Simulation summary

Experimentally, unstrained C (diamond, Fd-3m) has a band gap of 5.47 eV (300 K). Calculations on cubic diamond (C) ((001) plane strained biaxially by -2%) with GW (G0W0@PBE) yield a calculated band gap of 5.17 eV.
With PBE, we obtain for CaCu3Ru4O12 in Im-3 a density of 6.60 g/cm³, an energy above competing phases of 33 meV/atom, a cohesive energy of 4.91 eV/atom and a states at Fermi level of 0.62 per eV per atom.
Calculations on AuNa$_{2}$ in No. 140 (wavelength: 633, thickness: 10) with PBEsol, for the best-conducting or the mean polarisation yield an energy of the lowest plasmon for the best-conducting or the mean polarisation of 7.07 eV.
Experimentally, HfN (Fm-3m) has a volume of 11.53 Å³/atom (diffraction). With SevenNet-l3i5 (machine-learned potential), we obtain for rock-salt HfN in Fm-3m a volume of 11.7 Å³ per atom.
Calculations on BaGeF$_{6}$ in No. 166 with PBE yield a net moment of 0.00 μB per atom.
Calculations on AlLiF$_{4}$ in No. 36 with r2SCAN (remark: without LO-TO splitting) yield a top optical phonon of 708 cm⁻¹.
With PBEsol, we obtain for B2 AuMg in No. 221 (remark: without LO-TO splitting) a top optical phonon of 205 cm⁻¹.
With PBEsol, we obtain for ordered Sc$_{0.5}$In$_{0.25}$Al$_{0.25}$N in No. 166 a lowest optical phonon at the zone centre (negative if imaginary) of 119.2 cm⁻¹, a mean lattice thermal conductivity at 300 K of 9.150 W/(m K), a lattice thermal conductivity across the c axis at 300 K of 10.73 W/(m K), a lattice thermal conductivity along the c axis at 300 K of 5.992 W/(m K) and a mean lattice thermal conductivity at 300 K with a single isotope of each element of 9.156 W/(m K).